- C14H12N2O2 [Pc]: r²SCAN+rVV10 C 2p electron count per atom (filled states) 2.7, VBM-referenced center of mass of the occupied C 2p partial DOS -5.13 eV, H 1s electron count per atom (filled states) 0.7, VBM-referenced center of mass of the occupied H 1s partial DOS -5.84 eV, O 2p electron count per atom (filled states) 4.6, VBM-referenced center of mass of the occupied O 2p partial DOS -4.17 eV
- CsAgO [I4/mmm]: r²SCAN+rVV10 effective mass of conduction electrons within the a–b plane 0.32 mₑ, electron effective mass along c 1.1 mₑ
- Fe4ZnSi3 [Im-3m], double counting: fixed, bands: pbesol, kelvin: 600: PBEsol+DMFT at 600 K with a fixed double counting magnetic-ion character at the poorer band edge in DMFT, set to 0 if gapless or if a wide band determines the gap 0.00 %
- B4InLiO10Sr2 [P2_1/c]: r²SCAN E_hull 5 meV/atom, cohesive energy (E_coh) 6.10 eV per atom, ρ 4.07 g/cm^3
- Ag2AuSe4Sn [I-42m]: r²SCAN+rVV10 avg. Bader vol. (Ag) 22.9 Å^3, avg. Bader vol. (Au) 26.6 Å^3, avg. Bader vol. (Sn) 22.2 Å^3, avg. Bader vol. (Se) 29.3 Å^3
- La10Ge3Te3 [P-62m]: r²SCAN electron count per formula unit in the interstitial region 0.37
- ammonium aluminium borohydride [Fddd]: r²SCAN+rVV10 and r²SCAN electron polaron coupling constant α 4.77, binding energy of the electron polaron 193 meV, hole Fröhlich coupling constant 7.43, average LO phonon energy 37 meV
- C2N3Ta5 [P-6m2], neutral N monovacancy (V_{N}) (site 2 of 2), 40-atom host supercell, chemical potentials taken from the elemental phases: SevenNet-0 (machine-learned potential) energy of formation 3.23 eV
- BaS3Sn [C2/c]: r²SCAN+rVV10 (remark: elastically unstable) elastic tensor component C46 -8.9 GPa
- CoMn2Rh9 [P4/mmm]: r²SCAN density of states at the Fermi level 0.98 per eV per atom
- C14H8ClCrHgNO3 [P2_1]: r²SCAN+rVV10 calculated Eg (direct) 2.53 eV, calculated SOC-corrected band gap 2.48 eV
- BaMnAgP [P4/nmm]: r²SCAN E_f -0.70 eV per atom
- lithium nickel oxide [C2/m]: r²SCAN+U Li a-axis RMS displacement at 298 K 0.119 Å, rms displacement of Li along the b axis at 298 K 0.113 Å, rms vibrational amplitude of lithium in the c direction at 298 K 0.108 Å, Ni a-axis RMS displacement at 298 K 0.058 Å, rms displacement of Ni along the b axis at 298 K 0.050 Å, rms vibrational amplitude of nickel in the c direction at 298 K 0.063 Å
- ClNdTe [P4/nmm], calculated at 300 K: r²SCAN+rVV10 lattice thermal conductivity along the a axis within a single 100 nm grain 3.9 W/m·K, lattice contribution to the thermal conductivity along b within one grain of size 100 nm 3.9 W/m·K, κL along c in a single 100 nm grain 2.6 W/m·K
- rhombohedral AgScO2(01-12) covered by TiSi2(010) (Cmcm): r²SCAN+rVV10 (remark: this method failed a lab check: work of separation) work of interfacial separation 1.67 J m-2
- Ba2Bi3CaPd4 [P-4m2]: r²SCAN+rVV10 real part of the dielectric constant at a wavelength of 633 nm 0.04, imaginary relative permittivity (2nk) at 633 nm 12
- Al4Ge2NiY [R-3m]: r²SCAN length of lattice vector a 4.070 Å, cell length c 30.85 Å, ρ 4.511 g/cm^3, average nearest-neighbor distance ⟨dNN⟩ 2.510 Å; vs lab value: a = 4.083, c = 30.845 Å (polycrystal, Guinier powder X-ray diffraction)
- In4As2PSb [I-4], +2% biaxial strain in the (001) plane: PET-MAD-S 1.6 (machine-learned potential) mean atomic volume 29.7 A^3/atom
- BABF [P6_3/m]: r²SCAN conduction-band effective mass 0.47 mₑ
- AuNb3Ta6 [P2_1/m]: r²SCAN worst-axis ρ0λ 22.8 ×10⁻¹⁶ Ω m²
- Ba2CuOP [P2_1/m]: r²SCAN bulk modulus divided by modulus of rigidity 1.92, longitudinal acoustic velocity 4.14 km s⁻¹, transverse elastic wave velocity vt 2.30 km s⁻¹, vm 2.56 km s⁻¹, TD 265 K, κ_min 0.59 W/m·K
- O5Sr2W [P2_1/c], N replacing O (N_{O}): r²SCAN, against HSE06's band edges acceptor CTL w.r.t. VBM 1.18 eV, energy depth of the deepest N-related level 1.18 eV
- Cu2SiSr [P6_3/mmc]: r²SCAN (remark: metallic, and in good metals electrons carry most of the heat) electronic heat conductivity λe at room temperature by the Wiedemann–Franz–Lorenz law 48 W/m·K, bulk modulus divided by modulus of rigidity 1.95, longitudinal acoustic velocity 4.80 km s⁻¹, transverse elastic wave velocity vt 2.65 km s⁻¹, vm 2.95 km s⁻¹, TD 327 K, κ_min 0.78 W/m·K
- AgBiOS [P4/nmm]: r²SCAN (remark: has imaginary modes) ε_inf 9.61, optical refractive index 3.10, optical anisotropy Δn 0.156, normal-incidence reflectance below the band gap 0.262, high-frequency polarizability α∞ 12.6 Å³ per formula unit, frequency of the highest polar LO mode 504 cm^-1
- Ba2Ca3SrTe6 [C2/m]: r²SCAN+rVV10 Ba 5p electron count per atom (filled states) 6.0, VBM-referenced center of mass of the occupied Ba 5p partial DOS -12.72 eV, Te 5s electron count per atom (filled states) 1.8, VBM-referenced center of mass of the occupied Te 5s partial DOS -9.76 eV, Te 5p electron count per atom (filled states) 5.4, VBM-referenced center of mass of the occupied Te 5p partial DOS -1.38 eV
- MnO13Te6 [R-3]: r²SCAN+U mean atomic volume 14.8 A^3/atom; vs lab value: volume 14.57 Å³/atom (298 K, diffraction)
- InSc2Se [R-3m]: r²SCAN mean atomic volume 22.5 A^3/atom
- AlBiO6Te [P-6c2]: r²SCAN ρ 6.78 g/cm^3, cohesive energy (E_coh) 4.62 eV per atom
- Gd2NiRhB2N2 [P-4m2]: r²SCAN E_f -1.22 eV per atom
- Se8Sn3Te [R-3m]: r²SCAN+rVV10 elastic tensor component C11 96.2 GPa, elastic tensor component C12 31.8 GPa, elastic tensor component C13 11.6 GPa, elastic tensor component C33 27.8 GPa, elastic tensor component C44 8.0 GPa, elastic tensor component C14 3.6 GPa
- CrMn2Na3Te6 [C2/m]: r²SCAN+rVV10 net magnetization 0.92 μB/atom
- PSiTe2Y4 [P2/m]: HSE mean atomic volume 26.4 A^3/atom